First-principles data

ScZr5Cu6 (space group Immm) | DFT (r2SCAN) | volume 17.2 Å³ per atom
MoN2F4 (space group P-1), at 1 GPa | rVV10 | volume 15.1 Å³ per atom
monoclinic C₁₄H₈ClCuN₄ (space group P2/c, no. 13) | r²SCAN+rVV10 | volume 10.0 Å³ per atom
monoclinic C₂₂H₁₄N₂ (space group P2₁/c, no. 14), pressure: 4.5 GPa | PET-MAD-S 1.6+D3(BJ) (machine-learned potential) | volume 7.7 Å³ per atom [observed: C22H14N2 (P21/c) at ambient pressure: volume 9.59 Å³/atom (293 K, diffraction)]
cubic GaNiPtHf (space group F4̄3m, no. 216) | SOGGA | volume 14.9 Å³ per atom
monoclinic MgLi₂I₄ (space group C2/m, no. 12) | PET-OMat-S (machine-learned potential) | volume 34.3 Å³ per atom
monoclinic CuN₄O₁₀ (space group P2₁/m, no. 11) | r²SCAN+U+rVV10 | volume 11.5 Å³ per atom
trigonal YGeTaO₆ (space group P312, no. 149) | SCAN+rVV10 | volume 12.1 Å³ per atom
orthorhombic CoCs₂F₅ (space group Cmmm, no. 65) | hybrid DFT (HSE06) | volume 22.1 Å³ per atom
Sc4RhBi (space group P21/m) | DFT (r2SCAN) | volume 22.3 Å³ per atom
Hf2Pt3Ru3 (space group Pmmm) | DFT-PBEsol | volume 15.2 Å³ per atom
tetragonal AlCuTi₄ (space group P4/mmm, no. 123), (110)-plane biaxial strain: +0.75% | DFT-PBEsol | volume 15.6 Å³ per atom
C7H16F3NO3S (space group P-1), at 2 GPa | r²SCAN+D3(BJ) | volume 8.2 Å³ per atom [observed: C7H16F3NO3S (P-1) at ambient pressure: volume 10.01 Å³/atom (173 K, diffraction)]
rhombohedral Al₂Ga₅P₅Sb₂ (space group R3m, no. 160) | DFT-PBEsol | volume 22.5 Å³ per atom
monoclinic C₆H₁₅N₃O₇ (space group C2/c, no. 15) | r²SCAN+rVV10 | volume 8.0 Å³ per atom [observed: volume 8.52 Å³/atom (293 K, diffraction)]
AlB2-type NbB₂ (space group P6/mmm, no. 191) | r²SCAN+rVV10 | volume 9.2 Å³ per atom
rhombohedral LaAsO₃ (space group R3̄m, no. 166) | r²SCAN+rVV10 | volume 18.8 Å³ per atom
cubic InPbBa₂O₆ (space group Fm3̄m, no. 225) | r²SCAN+rVV10 | volume 15.2 Å³ per atom
orthorhombic CdMgSi (space group Pnma, no. 62) | DFT (r2SCAN) | volume 19.9 Å³ per atom
Ta2VB6 (space group P6/mmm) | DFT (r2SCAN) | volume 8.8 Å³ per atom
tetragonal GaAg₂La₃ (space group P4/mmm, no. 123) | DFT (r2SCAN) | volume 27.4 Å³ per atom
monoclinic SnBaO₃ (space group P2₁/c, no. 14) | DFT (r2SCAN) | volume 15.1 Å³ per atom [observed: SnBaO3 (Pm-3m): volume 13.87 Å³/atom (diffraction)]
rhombohedral Cu₃Rh₂ (space group R3̄m, no. 166) | DFT-PBEsol | volume 12.4 Å³ per atom
CoGaGe (space group P4/nmm) | DFT (r2SCAN) | volume 14.2 Å³ per atom